Simulation summary

Q: What does rev-vdW-DF2 give for SnPtS4 in P-3m1 (at 1 GPa)?
A: The volume per atom is 20.1 A^3/atom.

Task: estimate the r²SCAN+rVV10 result for Pb2InI5 in #140.
Answer: Pugh ratio (K/G) 2.03, longitudinal sound velocity vL 2.30 km s⁻¹, transverse speed of sound 1.25 km s⁻¹, average sound velocity 1.40 km s⁻¹, Debye temperature θD 125 K and κph,min 0.24 W/mK

Task: estimate the r²SCAN+rVV10 result for Ba20As11 in #2.
Answer: volume per atom 41.9 A^3/atom

Task: estimate the r²SCAN result for ordered Hf0.5Zr0.5O2 in #13.
Answer: a 5.662 angstrom, b 5.662 angstrom, unit-cell edge length c 6.016 angstrom, ρ_calc 6.512 g/cm^3, mean nearest-neighbor separation 2.062 angstrom and angle β between the conventional lattice vectors a and c 118.0 degrees

Q: What does r²SCAN give for Pt2Zn in #12?
A: The spectral width of the hyperbolic regime is 0.00 eV and the average interband contribution to Im(ε) in the 800–2500 nm range is 50.

Task: estimate the r²SCAN result for Y2PtZn in #225.
Answer: small-sphere absorption in water over the 400–700 nm range 26 μm²/μm³ and small-sphere absorption in water over the 700–1350 nm range 7.6 μm²/μm³

Q: What does r²SCAN give for CaLaGe3 in Fmmm?
A: The magnetic moment is 0.00 μB per atom.

Task: estimate the r²SCAN with HSE06 band edges result for substitutional oxygen on the nitrogen site (O_N) in ordered Ga0.25Al0.75N in #6 (site 1a at 0.88 0 0.34, in the growth that favours it most).
Answer: E_form (EF at midgap) 0.45 eV

Task: estimate the r²SCAN result for AgScSiSe4 in #82 (remark: without LO-TO splitting).
Answer: highest optical phonon frequency at Γ 414 cm^-1

Q: What does r²SCAN give for RbSi2O4(OH) in #33?
A: The rubidium electric field gradient (Vzz) is 4.45 ×10²¹ V/m², the asymmetry parameter η of the Rb EFG tensor is 0.67, the size of the Rb NMR quadrupolar coupling CQ is 14.4 MHz, the maximum rubidium nuclear quadrupole resonance (NQR) frequency is 7.71 MHz, the hydrogen electric field gradient (Vzz) is 1.18 ×10²¹ V/m² and the asymmetry parameter η of the H EFG tensor is 0.14.

Task: estimate the r²SCAN+rVV10 with HSE06 band edges result for Pm-3m SrZrO3(100) on Fd-3m ZnGa2O4(100).
Answer: band offset VBM(SrZrO3) − VBM(ZnGa2O4) 1.64 eV and band offset CBM(SrZrO3) − CBM(ZnGa2O4) 2.07 eV

Task: estimate the GGA-PBEsol result for Sn2GeSi5 in Cmm2 (remark: without LO-TO splitting).
Answer: highest optical phonon frequency at Γ 449 cm^-1

Task: estimate the HSE result for a configurationally random alloy of Bi0.75Sb0.25O2 in #15.
Answer: theoretical band-gap energy (incl. SOC) 2.04 eV

Q: What does r²SCAN+rVV10 give for MnSbSe4 in #12?
A: The volume per atom is 23.9 A^3/atom.

Q: What does r²SCAN+DMFT at 600 K with a fixed double counting give for FePd2Au in P4/mmm?
A: The magnetic-ion contribution to the states at the poorer edge of the DMFT gap (0 if there is no gap or a wide band sets it) is 0.00 % and the average long-lived magnetic moment of the Fe atoms from DMFT is 2.91 Bohr magnetons.

Task: estimate the r²SCAN result for the (111) surface plane of C15 LuRh2 (outermost layer half a layer of Lu, subsurface 3 Rh).
Answer: work function Φ 3.25 eV

Task: estimate the r²SCAN result for Ba2PoF8 in #44.
Answer: effective mass of electrons along the crystallographic a axis 1.8 m_e, electron effective mass along c 2.3 m_e and electron effective mass along [010] 19 m_e

Q: What does r²SCAN shifted to the HSE06 gap give for CaPdO(AsO4) in #2?
A: The theoretical absorption edge offset above Eg is 0.00 eV, the threshold energy for direct absorption of 10 per micrometer is 1.23 eV, the absorption coefficient at 589 nm from direct transitions is 13 per μm and the theoretical maximum power conversion efficiency of a 0.5 μm thick solar cell from direct absorption is 33.3 %.

Q: What does r²SCAN + spin-orbit coupling give for ordered PtCd0.5Zn0.5 in #123 (remark: The undoped crystal's own electrons and holes change the coefficient by 10 μV/K or more up to 10²¹ per cm³ at 300 K, up to 10²¹ at 600 K and up to 10²¹ at 900 K, and the second set's often at heavier doping and lower temperature too. Those values hang on the overlap, and on giving electrons and holes the same relaxation time)?
A: The ratio of electrical conductivity to relaxation time at 300 K without doping is 950 ×10¹⁸ per Ω m s, the ratio of electrical conductivity to relaxation time at 600 K without doping is 950 ×10¹⁸ per Ω m s and the ratio of electrical conductivity to relaxation time at 900 K without doping is 950 ×10¹⁸ per Ω m s.

Task: estimate the rev-vdW-DF2 result for an atomically thin sheet of Nb2IrS6 in #12 (2 layers).
Answer: cleavage energy Ecl 0.36 J m⁻²

Q: What does B1WC give for silver tetracyanoborate in #215?
A: The volume per atom is 18.6 A^3/atom.

Q: What does r²SCAN+rVV10 give for Gd2NBr3 in #2?
A: The compression modulus is 36 GPa.

Q: What does HSE give for In3ZrS6 in P21/m?
A: The theoretical VBM–CBM gap is 0.00 eV.

Task: estimate the PET-OMat-S (machine-learned potential) result for cadmium germanium phosphide chalcopyrite (+0.5% biaxial strain in the (001) plane).
Answer: volume per atom 23.2 A^3/atom
Experiment gives unstrained CdGeP2 (I-42d) a volume of 22.15 Å³/atom (diffraction).